orthorhombic Sn₃FeRe₂ (Cmmm); SevenNet-0 (machine-learned potential); V/N: 20.1 Å³ per atom
tetragonal YSi₂TaO₈ (I-4m2); DFT-r2SCAN; V/N: 11.0 Å³ per atom
CrMoP2 (P-6m2), 2 + 2 superlattice; DFT-r2SCAN; V/N: 13.3 Å³ per atom
GdInS2 (R-3m); DFT-PBEsol; V/N: 25.0 Å³ per atom
monoclinic Al₂Cs₂P₂S (C2/m), -1% biaxial strain in the (001) plane; DFT-HSE06; V/N: 27.7 Å³ per atom
orthorhombic Al₂SrO₄ (Pnma), at 5 GPa; DFT-PBEsol; V/N: 9.9 Å³ per atom; vs experimental value: Al2SrO4 (P21) at ambient pressure: volume 13.71 Å³/atom (diffraction)
tetragonal GaNiTa (I4mm); r2SCAN+rVV10; V/N: 13.8 Å³ per atom
tetragonal Al₂La₃O₇ (I4/mmm); DFT-r2SCAN; V/N: 12.0 Å³ per atom
orthorhombic Mg₃CaAsSe₂Cl (Immm); DFT-HSE06; V/N: 22.3 Å³ per atom
orthorhombic Sc₃CSb (Cmmm); DFT-r2SCAN; V/N: 18.9 Å³ per atom
orthorhombic NbW (Cmmm); DFT-r2SCAN; V/N: 16.8 Å³ per atom
monoclinic Ta₄Sc₂C₃P₃ (C2/c); DFT-r2SCAN; V/N: 13.9 Å³ per atom